Calculated properties

Formula; Space group; System; Functional; Remark; Result; expt.
tetragonal ZrO2; -; +2% [110] uniaxial strain; DFT (PBE); -; average volume per atom 11.6 Å³/atom; unstrained ZrO2 (P42/nmc): volume 11.13 Å³/atom (diffraction)
Tm2NiGe3; Fmmm, orthorhombic; -; DFT (PBE); -; "crystallographic density Dx 8.82 g/cc; ΔE vs. competing phases 35 meV atom⁻¹; DOS at the Fermi level 0.43 per eV per atom"; -
Cs2BiOF3; Pmc2_1, orthorhombic; -; DFT (r2SCAN); -; average volume per atom 23.2 Å³/atom; -
MnSeO3; P-31m, trigonal; double counting: following, kelvin: 600; PBEsol+DMFT at 600 K; -; "DMFT magnetic-ion character of the band-edge states (lesser of the two edge values, 0 if there is no gap or a broad band defines it) 19 %; mean long-time local moment on manganese in dynamical mean-field theory 4.8 μ_B"; -
ScNi2; Fd-3m; -; DFT (r2SCAN); -; "crystallographic density Dx 6.71 g/cc; ΔE vs. competing phases -65 meV atom⁻¹; cohesive energy per atom 4.93 eV/atom; DOS at the Fermi level 0.63 per eV per atom"; -
K3Au5; P-6m2, hexagonal; -; DFT (r2SCAN); -; "crystallographic density Dx 8.98 g/cc; ΔE vs. competing phases 47 meV atom⁻¹; cohesive energy per atom 2.77 eV/atom; DOS at the Fermi level 0.35 per eV per atom"; -
CuAu-I ordered InGaAs2; P-4m2, tetragonal; +3% [110] uniaxial strain; DFT (PBE); -; "a 4.260 Å; unit cell dimension c 5.938 Å; crystallographic density Dx 5.157 g/cc; average nearest-neighbor distance ⟨dNN⟩ 2.567 Å; shortest In–neighbor distance in the first coordination shell 2.658 Å; distance from indium to the furthest atom in its first coordination sphere 2.658 Å"; -
1T-MnO2; P-3m1; -; DFT (r2SCAN); -; average volume per atom 11.0 Å³/atom; MnO2 (P42/mnm): volume 9.21 Å³/atom (diffraction)
ReTeS; F-43m, cubic; -; DFT (r2SCAN); -; ε∞ (r2SCAN) 15.48; -
Ba2H2ICl; P4mm; -; r2SCAN+rVV10; -; "crystallographic density Dx 4.58 g/cc; ΔE vs. competing phases 29 meV atom⁻¹; cohesive energy per atom 3.64 eV/atom"; -
AgAl3; I4/mmm; -; PET-OMat-S (machine-learned potential); -; average volume per atom 17.0 Å³/atom; -
BaTl2H2; P-3m1, trigonal; -; r2SCAN with spin-orbit coupling; -; r²SCAN bandgap Eg with SOC 0.00 eV; -
Cs7S4I8; C222; gap: own, wavelength: 589, thickness: 500; r2SCAN+rVV10; -; "theoretical absorption onset offset E_onset − Eg 0.64 eV; theoretical Kane parameter Ep for the transition across the lowest direct bandgap 0.00 eV; real part of the complex refractive index at 589 nm 2.17; double refraction for 589 nm light 0.603"; -
Ti3N3ICl2; Pmmm; -; optB86b-vdW; -; average volume per atom 17.7 Å³/atom; -
Sr2Sn; Pnma, orthorhombic; -; hybrid DFT (HSE06); -; "theoretical minimum direct band gap 0.58 eV; crystallographic density Dx 4.23 g/cc; ΔE vs. competing phases -70 meV atom⁻¹"; density 4.29 g/cm³ (NiSiTi type, X-ray diffraction)
MgSiN2; P3m1; -; DFT (PBEsol); without LO-TO splitting; highest optical phonon frequency at Γ 1039 cm^-1; MgSiN2 (wurtzite-derived orthorhombic, Pna21): highest zone-centre phonon 1026 cm⁻¹ (powder, Raman)